Simulation summary

crystal & space group & system & method & luminescence energy of divalent manganese [eV] \\
\hline
HfCa2O4 & P4122 & - & a hybrid's calculation of manganese's light (HSE06 ΔSCF on r2SCAN+U's structure, scaled to measurement) & 1.95 \\
WLaCaLiO6 & P21 & - & a hybrid's calculation of manganese's light (HSE06 ΔSCF on r2SCAN+U's structure, scaled to measurement) & 1.87 \\
KMgHfF7 & Cmcm & - & a hybrid's calculation of manganese's light (HSE06 ΔSCF on r2SCAN+U's structure, scaled to measurement) & 2.25 \\
LiMg4ScP4O16 & P-1 & - & a hybrid's calculation of manganese's light (HSE06 ΔSCF on r2SCAN+U's structure, scaled to measurement) & 1.623 \\
corundum-type Mg4Ta2O9 & P-3c1 & ion: Mn2+ & a hybrid's calculation of manganese's light (HSE06 ΔSCF on r2SCAN+U's structure, scaled to measurement) & 1.89 \\
ordered Mg3.25Zn1.75SbO7F & I-42m & ion: Mn2+, site: Mg & a hybrid's calculation of manganese's light (HSE06 ΔSCF on r2SCAN+U's structure, scaled to measurement) & 2.61 \\
MgCaO2 & R-3m & - & a hybrid's calculation of manganese's light (HSE06 ΔSCF on r2SCAN+U's structure, scaled to measurement) & 1.708 \\
KCa7GaSn6Te7O42 & P3 & ion: Mn2+ & a hybrid's calculation of manganese's light (HSE06 ΔSCF on r2SCAN+U's structure, scaled to measurement) & 2.53 \\
ordered Mg1.25Cd0.75HfO4 & C2 & - & a hybrid's calculation of manganese's light (HSE06 ΔSCF on r2SCAN+U's structure, scaled to measurement) & 2.45 \\
ordered Mg0.8Zn0.2O & C2/m & - & a hybrid's calculation of manganese's light (HSE06 ΔSCF on r2SCAN+U's structure, scaled to measurement) & 1.665 \\